Simulation summary

KAg4I5 (#156) / HSEsol / ΔE_f -0.58 eV per atom
LiAl3 (P63/mmc) / DFT-PBEsol / V/N 16.1 Å³ per atom
PbYCuS3 (Cmcm) / r²SCAN+rVV10 / lowest optical phonon frequency ω_opt(Γ) 16 cm⁻¹ / highest zone-centre phonon wavenumber with the longitudinal-optical (LO) correction 318 cm⁻¹
luzonite-type InGa3P4 (#215) / DFT-PBEsol / speed of sound (longitudinal, polycrystalline) 5.683 km s⁻¹ / aggregate shear-wave velocity V_S 3.250 km s⁻¹ / Debye characteristic temperature from elastic data 387.6 K
ZnBeO2 (Pna21), (100) surface / DD-RSH-CAM, with the vacuum from r²SCAN+rVV10 / surface ionization energy (IE) calculated with the DD-RSH-CAM hybrid functional 8.55 eV / depth of the DD-RSH-CAM conduction band minimum below the vacuum level 1.99 eV
MgVN2 (#166) / DFT-r2SCAN / G-modulus 167.4 GPa / Young's modulus 404 GPa
Na6BiTeF (#107) / DFT-r2SCAN / V/N 24.1 Å³ per atom
Ir5Zn2AlB2 (P4/mbm) / a learned potential, Reuss's bound at 300 K, on a structure that the potential relaxed and DFT didn't / Reuss bulk modulus at 300 K from a machine-learning interatomic potential 241.6 GPa
K3Ti3I14 (P-1) / r²SCAN+rVV10 / ΔE_f -1.07 eV per atom
K3Ag2AuBi2 (#12) / r²SCAN+rVV10 / V/N 30.6 Å³ per atom
Ba2MnCrO6 (#166), transition: Curie / r²SCAN linear response / Curie temperature T_C in the mean-field approximation (linear-response method) 505 K / Curie-Weiss temperature from linear response -406 K / magnon band width W_mag (linear-response method) 163 meV / spin stiffness D from linear-response theory 1092 meV Å²
CsNb2Te4 (Pmm2) / DFT-r2SCAN / width of the transparency window above the lowest plasmon 0.70 eV / width of the photon-energy range with indefinite permittivity 0.20 eV / chroma C* 7 / L* 64 / CIELAB a* -4 / CIELAB b* 5
Lu3Bi2Zr3O8 (#123) / DFT-r2SCAN / crystallographic density D_x 9.03 g/cm^3 / energy above the lowest-energy combination of other phases 45 meV atom⁻¹ / cohesive energy of the solid 6.67 eV per atom / density of states at the Fermi level 0.17 per eV per atom
ScAu2In (#225) / DFT-PBEsol / lattice parameter a 6.686 Å / crystallographic density D_x 12.30 g/cm^3 / mean nearest-neighbor separation 2.895 Å [observed: a = 6.692 Å (diffraction)]
LaSe2 (P21/c) / DFT-r2SCAN / ΔE_f -2.02 eV per atom
sphalerite-type CdTe, biaxially strained by -1.5% in the (110) plane / DFT-PBEsol / K_0 45 GPa [observed: unstrained CdTe (zincblende, F-43m): bulk modulus 42 GPa]
RbTi2N3 (P-3m1) / DFT-r2SCAN / energy above the lowest-energy combination of other phases 14 meV atom⁻¹
Al3PAs2 (I-4m2) / GW (G0W0@PBE) / calculated energy gap 2.09 eV
Al2PAs (#156), biaxially strained by -2% in the (0001) plane / DFT (LDA) / low-frequency dielectric constant 10.8
SrSb2O4 (C2/c) / r²SCAN+rVV10 / crystallographic density D_x 6.08 g/cm^3 / energy above the lowest-energy combination of other phases 72 meV atom⁻¹ / cohesive energy of the solid 4.69 eV per atom
NaTe (Pbam) / r²SCAN+rVV10 / crystallographic density D_x 4.43 g/cm^3 / energy above the lowest-energy combination of other phases 46 meV atom⁻¹ / cohesive energy of the solid 2.62 eV per atom
Cs5GdS4 (#18) / DFT-PBE / crystallographic density D_x 3.46 g/cm^3 / energy above the lowest-energy combination of other phases 31 meV atom⁻¹ / cohesive energy of the solid 3.27 eV per atom
Lu2Rh15In2 (R-3m) / DFT-r2SCAN / crystallographic density D_x 11.59 g/cm^3 / energy above the lowest-energy combination of other phases 150 meV atom⁻¹ / cohesive energy of the solid 5.22 eV per atom / density of states at the Fermi level 1.19 per eV per atom
TiP2 (#62) / DFT-PBEsol / crystallographic density D_x 4.43 g/cm^3 / density of states at the Fermi level 0.23 per eV per atom [observed: TiP2 (phase not stated): density 4.272 g/cm³ (X-ray)]
Li–O pair in the 4 nm Ga18In18N36 layer / VASP (PBE+U) / trap level above the valence band edge 0.6798 eV / log10 of the trap-assisted (SRH) recombination lifetime -8.74 s
Cs2MgBr4 (#11) / DFT-HSE06 / calculated energy gap 5.41 eV
Ba2CaSb2 (#164) / r²SCAN+rVV10 / V/N 40.6 Å³ per atom
VCl2 (C2/c) / r²SCAN+U / largest atomic magnetic moment 2.45 Bohr magnetons / μ_0M_s 0.00 T / energy change from FM to the most stable non-FM ordering -87.6 meV per magnetic atom
NaSnP (#160) / DFT-r2SCAN / crystallographic density D_x 3.67 g/cm^3 / energy above the lowest-energy combination of other phases 24 meV atom⁻¹ / cohesive energy of the solid 2.94 eV per atom
CaCd2As2 (#164) / DFT (LDA) / V/N 22.6 Å³ per atom [observed: volume 23.99 Å³/atom (diffraction)]
AlBN2 (R3m), +3% biaxial strain in the (0001) plane / DFT-PBEsol / lattice parameter a 2.929 Å / c 27.76 Å / crystallographic density D_x 3.179 g/cm^3 / mean nearest-neighbor separation 1.669 Å / shortest N–X distance (X in the first shell) 1.516 Å / distance from N to its farthest first-shell neighbor 1.884 Å
Li2PdO2 (#71) / DFT-r2SCAN / V/N 10.3 Å³ per atom [observed: volume 10.41 Å³/atom (diffraction)]